Reported measurements

## AlHO2 (Pnma, powder): Gibbs energy rise on changing diaspore (Pnma) to boehmite (layered gamma-AlOOH), per mole of AlOOH; high end of the 2 to 6 kJ/mol range of published thermodynamic data (positive means diaspore is more stable)
Lab-measured results
value: 6 kJ/mol

## ZrO2 (P21/c, powder): Enthalpy of the monoclinic (P21/c) to cubic fluorite transition of ZrO2, H(cubic) minus H(monoclinic) per mole of ZrO2; positive means the cubic phase lies higher. Uncertainty 2.2 kJ/mol. Derived for pure ZrO2 from enthalpies of solution of yttria- and calcia-stabilized cubic zirconia at 975 K and 1045 K
Lab-measured results
value: 13.5 kJ/mol

## LiFeO2 (I41/amd, powder, gamma (ordered) to alpha (disordered)): LiFeO2(gamma, ordered) -> LiFeO2(alpha, disordered)
Lab-measured results
value: 9.21 kJ/mol

## SiO2 (C2/c, powder, 298 K): Enthalpy of coesite (C2/c) above alpha-quartz at 298 K, per mole of SiO2. This is the starting level for the change to alpha-cristobalite (P41212), which the same table puts 2.84 kJ/mol above alpha-quartz
Lab-measured results
value: 2.93 kJ/mol

## AlNi3 (Pm-3m, polycrystal, 1575 K): Partial molar enthalpy of mixing of Al in γ'-(Ni,Pt)3Al with 2.0 at.% Pt replacing Ni (24.3 at.% Al) at 1575 K, per mole of Al, relative to pure liquid Al; negative is exothermic
Lab-measured results
value: -200.5 kJ/mol

## BN (P63mc, powder, 298.15 K): Standard enthalpy of formation from the elements of zinc-blende (cubic) BN at 298.15 K, uncertainty 2.2 kJ/mol; the same source gives -263.2 kJ/mol for wurtzite BN, so going from wurtzite to zinc blende lowers the enthalpy by about 3.6 kJ/mol
Lab-measured results
value: -266.8 kJ/mol

## AlNi (Pm-3m, polycrystal, 1527 K): Partial molar enthalpy of mixing of Ni, per mole of Ni and relative to pure solid Ni (negative is exothermic), near 1527 K, in B2 NiAl of 47 at.% Al with 14.9 at.% Pt in place of Ni; uncertainty 7.5 kJ/mol, and the Pt-free alloy of the same Al content gave -29.1 kJ/mol
Lab-measured results
value: -23.8 kJ/mol

## NaI (Fm-3m): Mixing-enthalpy parameter of rock-salt NaI-NaBr mixed crystals, equal to four times the excess enthalpy at 50% Br, per mole of formula units; positive means mixing is endothermic; from a thermodynamic fit to experimental data
Lab-measured results
value: 9.8 kJ/mol

## YTaO4 (P2/c, powder, 298 K): Enthalpy of formation from Y2O3 and Ta2O5 at 25 °C, per mole of YTaO4, of the fergusonite M phase (C2/c type, given as I2 in the source); negative is exothermic, uncertainty ±3.4. The P2/c M' phase gives -91.6, so the P2/c to M enthalpy change is zero within error
Lab-measured results
value: -91.8 kJ/mol

## TePb (Fm-3m): Heat of solution of sodium, as sodium telluride NaTe, in solid PbTe in the dilute range (maximum solubility 1.4 at%); positive means dissolving absorbs heat; uncertainty +19/-11 kJ/mol
Lab-measured results
value: 26 kJ/mol

## Te2Mo (P21/m): Enthalpy of the change from monoclinic P21/m (beta, 1T') MoTe2 to trigonal prismatic 2H (alpha) MoTe2, H(2H) minus H(P21/m), per mole of MoTe2; negative means 2H is lower
Lab-measured results
value: -6 kJ/mol

## Nb (Im-3m, powder): Heat released (positive = exothermic) on heating the metastable bcc solid solution of 25 at.% Au in Nb, made by ball milling A15 Nb3Au, as it reorders to the A15 compound. It is a bcc-to-A15 transition enthalpy of milled powder, not a mixing enthalpy; the abstract does not say whether the mole is of atoms or of formula units
Lab-measured results
value: 4.6 kJ/mol

## Al (Fm-3m): Heat of solution of Si in solid fcc Al, per mole of Si, relative to diamond-cubic Si (positive = dissolving absorbs heat), from the temperature dependence of the solubility, 0.14 at% at 623 K to 0.86 at% at 773 K
Lab-measured results
value: 47.7 kJ/mol

## CsHSO4 (P21/c, 333 K): Enthalpy of the structural transition at 333 K, from the room-temperature monoclinic phase to the intermediate phase, in CsHSO4 with 24% of the S replaced by Se (positive: heat absorbed on heating)
Lab-measured results
value: 2.02 kJ/mol

## CeO2 (Fm-3m, 298 K): Regular-solution interaction parameter Ω of cubic Ce1-xZrxO2, x = 0.05 to 0.75, at 25 °C, where the mixing enthalpy is Ω·x(1-x) per mole of formula units; positive means mixing is endothermic; uncertainty ±8.0 kJ/mol
Lab-measured results
value: 51 kJ/mol

## LaAlO3 (R-3c): Mean activation energy for the motion of pinned twin walls in rhombohedral LaAlO3, which the authors attribute to pinning by oxygen vacancies; an indirect measure of the oxygen vacancy's migration barrier, not its formation energy (Gaussian spread 10.3 kJ/mol)
Lab-measured results
value: 84.1 kJ/mol